Calculated properties

Q: What does HSE06 hybrid DFT give for DyNa3I6 [C2] (remark: 4f levels left out)?
A: The theoretical E_g (direct) is 4.37 eV, the theoretical band gap in the presence of spin-orbit coupling is 3.96 eV and the theoretical direct gap E_g,dir with spin-orbit coupling included is 4.19 eV.

Task: estimate the r²SCAN+D3 result for wakefieldite (VYO4).
Answer: theoretical E_g (direct) 3.35 eV
In the lab, VYO4 (I41/amd) shows a band gap of 3.5 eV.

Q: What does HSE06 hybrid DFT give for SnCo3O8 [P6_3mc]?
A: The theoretical E_g (direct) is 2.57 eV and the theoretical band gap in the presence of spin-orbit coupling is 2.52 eV.

Q: What does r²SCAN+rVV10 give for BaLi2GeTe3S [Cm]?
A: The theoretical E_g (direct) is 0.75 eV and the theoretical band gap in the presence of spin-orbit coupling is 0.76 eV.

Task: estimate the HSE06 hybrid DFT result for PuBaLiO3 [P2_1/m].
Answer: theoretical E_g (direct) 1.65 eV

Task: estimate the HSE06 hybrid DFT result for Nd7VO4Se8 [Pbam] (remark: 4f levels left out).
Answer: theoretical E_g (direct) 2.31 eV

Q: What does HSE06 hybrid DFT give for KAs4O6N3 [P6/mmm]?
A: The theoretical E_g (direct) is 4.45 eV and the theoretical band gap in the presence of spin-orbit coupling is 4.11 eV.

Q: What does r²SCAN+U give for MnMgBi2O6 [P2_1/c]?
A: The theoretical E_g (direct) is 1.97 eV and the theoretical band gap in the presence of spin-orbit coupling is 1.67 eV.

Q: What does HSE06 hybrid DFT give for pre-perovskite TiPbO3 [I4/m]?
A: The theoretical E_g (direct) is 3.51 eV and the theoretical band gap in the presence of spin-orbit coupling is 3.46 eV.

Task: estimate the GW (G0W0 from r²SCAN) result for Al5O9B [Cmc2_1].
Answer: theoretical E_g (direct) 8.35 eV, renormalisation factor Z at the valence-band maximum 0.81 and QP weight at the CBM 0.88

Task: estimate the r²SCAN+rVV10 result for Ca4SbTe2I [I4/mmm].
Answer: theoretical E_g (direct) 1.39 eV and theoretical band gap in the presence of spin-orbit coupling 1.23 eV

Task: estimate the HSE06 hybrid DFT result for C4H6ClLiN2 [Pca2_1].
Answer: theoretical E_g (direct) 6.15 eV and theoretical band gap in the presence of spin-orbit coupling 6.15 eV

Task: estimate the HSE06 hybrid DFT result for MgCdTeSe [R3m].
Answer: theoretical E_g (direct) 1.83 eV

Q: What does HSE06+D3 give for VAgCs2S4 [Fddd]?
A: The theoretical E_g (direct) is 2.65 eV.

Q: What does r²SCAN+rVV10 give for SnYBr5 [P2_1/m]?
A: The theoretical E_g (direct) is 2.92 eV and the theoretical band gap in the presence of spin-orbit coupling is 2.77 eV.

Q: What does HSE06 hybrid DFT give for α-Mo2ZrO8?
A: The theoretical E_g (direct) is 4.58 eV.

Q: What does HSE06 hybrid DFT give for LaCaAsSe [R3m]?
A: The theoretical E_g (direct) is 1.79 eV and the theoretical band gap in the presence of spin-orbit coupling is 1.20 eV.

Task: estimate the HSE06 hybrid DFT result for GaCu2BSe4 [I-4].
Answer: theoretical E_g (direct) 2.11 eV

Task: estimate the HSE06 hybrid DFT result for CsTl2CaCl5 [Immm].
Answer: theoretical E_g (direct) 4.98 eV, theoretical band gap in the presence of spin-orbit coupling 4.64 eV and theoretical direct gap E_g,dir with spin-orbit coupling included 4.64 eV

Q: What does HSE06 hybrid DFT give for Cs3NdAc2Se6 [C2/m] (remark: 4f levels left out)?
A: The theoretical E_g (direct) is 3.18 eV, the theoretical band gap in the presence of spin-orbit coupling is 2.83 eV and the theoretical direct gap E_g,dir with spin-orbit coupling included is 3.04 eV.

Q: What does HSE06 hybrid DFT give for NiGa2SnO6 [R3]?
A: The theoretical E_g (direct) is 3.52 eV and the theoretical band gap in the presence of spin-orbit coupling is 3.51 eV.

Q: What does HSE06 hybrid DFT give for ordered W0.5Mo0.5SeS [P-6m2]?
A: The theoretical E_g (direct) is 0.89 eV, the theoretical band gap in the presence of spin-orbit coupling is 0.60 eV and the theoretical direct gap E_g,dir with spin-orbit coupling included is 0.60 eV.
When W0.5Mo0.5SeS (alloy, P63/mmc) is measured, the optical gap is 1.74 eV (nanostructure, UV-Vis absorbance).

Q: What does HSE06 hybrid DFT give for NH4ScF4 [Pnma]?
A: The theoretical E_g (direct) is 8.79 eV and the theoretical band gap in the presence of spin-orbit coupling is 8.79 eV.

Task: estimate the HSE06 hybrid DFT result for InSnVCl6 [P312].
Answer: theoretical E_g (direct) 1.71 eV and theoretical band gap in the presence of spin-orbit coupling 1.65 eV

Q: What does HSE06 hybrid DFT give for Mo6ZrRb8O24 [C2/m]?
A: The theoretical E_g (direct) is 5.48 eV and the theoretical band gap in the presence of spin-orbit coupling is 5.46 eV.

Q: What does r²SCAN+rVV10 give for Cu2BiKS3 [P-1]?
A: The theoretical E_g (direct) is 0.77 eV.

Task: estimate the G0W0 from PBE result for In6S7 [P2_1/m] (single point on the r2SCAN geometry).
Answer: theoretical E_g (direct) 0.95 eV
As measured, it has a band gap of 0.75 eV (intrinsic dark conductivity).

Task: estimate the HSE06+D3 result for ordered Cd0.2Zn0.8S [P3m1].
Answer: theoretical E_g (direct) 2.66 eV, theoretical band gap in the presence of spin-orbit coupling 2.63 eV, density 4.39 g/cm3 and decomposition energy ΔE_d (compound minus competing phases) 21 meV per atom
When Cd0.2Zn0.8S (alloy, F-43m) is measured, the band gap is 3.25 eV (film, 190 nm, optical absorption).

Task: estimate the HSE06 hybrid DFT result for ottemannite Sn2S3 [Pnma].
Answer: theoretical E_g (direct) 1.71 eV

Q: What does r²SCAN+U give for LiIn2CrCl6 [Fm-3m]?
A: The theoretical E_g (direct) is 1.78 eV.

Q: What does an optimally tuned hybrid with spin-orbit coupling give for ZnAs [Pbca] (single point on the r2SCAN geometry)?
A: The theoretical E_g (direct) is 1.26 eV.

Task: estimate the HSE06 hybrid DFT result for PbTl2K2Cl6 [C2/m].
Answer: theoretical E_g (direct) 4.24 eV, theoretical band gap in the presence of spin-orbit coupling 3.63 eV and theoretical direct gap E_g,dir with spin-orbit coupling included 3.74 eV